Calculated properties

CsCu3O2 (#164) was studied in DFT-r2SCAN, where its magnetic moment equals 0.0 μB per atom.
Within r²SCAN+U, K2NiSnO4 (C2) is found to have a magnetic moment of 0.2 μB per atom.
Measurements on LaCoO3 (phase not stated) find a saturation moment per atom of 0.14 μB (film, 10 K, epitaxially strained on LSAT(111)). LaCoO3 (#15) was studied in DFT-HSE06, where its magnetic moment equals 0.4 μB per atom.
CrSn2 (#180) (+1.5% biaxial strain in the (0001) plane, other dimensions held) was studied in v2-sregTM, where its magnetic moment equals 0.9 μB per atom.
La4CuN (#59) was studied in DFT-r2SCAN, where its magnetic moment equals 0.0 μB per atom.
Within DFT-r2SCAN, Sr2OBr2 (Ibam) is found to have a magnetic moment of 0.0 μB per atom.
Within r²SCAN+U, CaVSi2O7 (#5) is found to have a magnetic moment of 0.1 μB per atom.
Measurements on Fe2P (P-62m) find a saturation moment per atom of 0.9567 μB (hexagonal Fe2P type, magnetisation). Within DFT-r2SCAN, barringerite (Fe2P) is found to have a magnetic moment of 1.0 μB per atom.